Task: estimate the HSE06 result for Sc2O2Se (space group #164).
Answer: theoretical minimum direct energy gap 2.92 eV

Q: What does PET-MAD-S 1.6 (machine-learned potential) give for Li2CN2 (space group #139)?
A: The κl,avg (300 K) is 14.16 W/mK, the in-plane (⊥ c) lattice thermal conductivity at 300 K is 16.06 W/mK, the κL,c(300 K) is 10.36 W/mK and the directionally averaged lattice thermal conductivity at 300 K without isotope scattering is 14.43 W/mK.

Task: estimate the HSE06 result for ScCr2Ga intermetallic (space group #225).
Answer: theoretical minimum direct energy gap 1.85 eV

Q: What does HSE06, with the vacuum from r²SCAN+rVV10 give for the (1-10) facet of V2Mo2O11 (vanadium molybdenum oxide) (space group #2)?
A: The surface ionisation energy calculated with HSE06 is 8.89 eV and the depth of the HSE06 conduction band minimum below the vacuum level is 6.24 eV.

Q: What does r2SCAN give for PdPb2 intermetallic (space group #140)?
A: The atomic volume is 23.6 Å³/atom.
In experiments on it, the volume is 22.95 Å³/atom (diffraction).

Task: estimate the r²SCAN+rVV10 result for Ca3AuN (space group Pm-3m).
Answer: atomic volume 21.9 Å³/atom
As measured, it has a volume of 22.42 Å³/atom (diffraction).

Task: estimate the PBEsol result for LiPGeO4 (space group #82).
Answer: lowest zone-centre optic mode frequency (negative when imaginary) -64.49 cm-1, mean electronic dielectric constant ε∞ 3.494, long-wavelength index of refraction (isotropic average) 1.869 and optical anisotropy Δn (ne − no) 0.007

Task: estimate the HSE06 result for BaInGeH (space group #156).
Answer: E_form -0.51 eV/atom

Task: estimate the r2SCAN result for beta-cristobalite SiO2 (space group #122) (at 4 gigapascals).
Answer: change in cell volume -13.51 %

Task: estimate the r2SCAN result for NaLi2NbO4 (space group P21/m).
Answer: modulus of rigidity (G) 23 GPa and tensile modulus 60 GPa

Task: estimate the r2SCAN result for KGe3NbO9 (space group #188).
Answer: atomic volume 15.5 Å³/atom

Task: estimate the r2SCAN result for LiMo2B6 (lithium molybdenum boride) (space group #191).
Answer: crystal density 5.78 g/cc, decomposition energy (negative if stable) 22 meV atom⁻¹, E_coh 5.94 eV/atom and total DOS at the Fermi energy 0.23 per eV per atom

Task: estimate the PBE result for MnBi intermetallic (space group #194).
Answer: crystal density 9.46 g/cc, decomposition energy (negative if stable) 234 meV atom⁻¹, E_coh 2.99 eV/atom and total DOS at the Fermi energy 0.47 per eV per atom
When MnBi (P63/mmc) is measured, the density is 9040 kg/m³ (NiAs type).

Task: estimate the PBEsol result for AlB2P2As (space group #119).
Answer: E_form -0.17 eV/atom

Q: What does HSE06 give for Tl5BiO4 (thallium bismuth oxide) (space group #12)?
A: The theoretical bandgap is 0.00 eV.

Task: estimate the PBEsol result for AuGaPAs (space group #156).
Answer: crystal density 7.181 g/cc, average nearest-neighbor distance 2.381 Å, cell length a 3.820 Å, c-axis length 6.816 Å and average Au-site bond length (4 nearest neighbors) 2.425 Å

Q: What does HSE06 give for Li2GeN2 (space group #164)?
A: The theoretical minimum direct energy gap is 4.20 eV and the crystal density is 4.51 g/cc.

Task: estimate the r2SCAN result for YGeBr (space group #129).
Answer: crystal density 5.44 g/cc, decomposition energy (negative if stable) 100 meV atom⁻¹, E_coh 4.43 eV/atom and total DOS at the Fermi energy 0.23 per eV per atom

Q: What does r2SCAN give for hexagonal antiperovskite Ba3SbN?
A: The E_form is -1.09 eV/atom.

Q: What does r²SCAN+rVV10 give for PbMg2I6 (lead magnesium iodide) (space group #162)?
A: The magnetization M is 0.00 μB per atom.

Q: What does GW (G₀W₀@r²SCAN) give for Rb2MgSiS4 (space group #5) (start: r²SCAN)?
A: The theoretical bandgap is 5.39 eV.

Task: estimate the PBE result for fcc Al (at 2.5 gigapascals).
Answer: B0 90 GPa
Measurements on Al (Fm-3m) at ambient pressure find a bulk modulus of 77 GPa (polycrystal, rolled).

Task: estimate the r²SCAN+U result for LiCo2AlO4 (space group Pc).
Answer: E_form -2.12 eV/atom

Q: What does r2SCAN give for WMo2 intermetallic (space group #139) (remark: without LO-TO splitting)?
A: The highest phonon wavenumber at q = 0 (without LO–TO splitting) is 267 cm-1.

Q: What does PBEsol give for Pa2Os3Al9 intermetallic (space group #63)?
A: The direction-averaged CLTE (PBEsol, full QHA, T = 300 K) is 8.4 ppm/K and the absolute ratio of negative- to positive-Grüneisen mode contributions to thermal expansion at 300 K (PBEsol) is 0.0 %.

Task: estimate the PBEsol result for Na2AuSn3 intermetallic (space group #194).
Answer: magnetization M 0.00 μB per atom

Q: What does r2SCAN give for ZrCu2Be3 intermetallic (space group #191)?
A: The crystal density is 5.81 g/cc, the decomposition energy (negative if stable) is -4 meV atom⁻¹, the E_coh is 4.40 eV/atom and the total DOS at the Fermi energy is 0.30 per eV per atom.

Task: estimate the PBE result for SmPd5Ge (samarium palladium germanide) (space group #123).
Answer: E_form -0.70 eV/atom

Q: What does HSE06 give for Cd3BeS4 (cadmium beryllium sulfide) (space group #31)?
A: The theoretical minimum direct energy gap is 2.79 eV.

Task: estimate the PBEsol with the coupling to phonons result for LiNb2N3 (space group Immm).
Answer: Sommerfeld constant γ 8.80 mJ/(mol K²)

Task: estimate the r²SCAN, from the optical spectrum result for NaCu2S2 (sodium copper sulfide) (space group #166).
Answer: Drude plasma frequency 3.82 eV

Task: estimate the rSCAN result for MoAl intermetallic (space group #65) (uniaxially strained by +1.5% along [100]).
Answer: theoretical bandgap 0.00 eV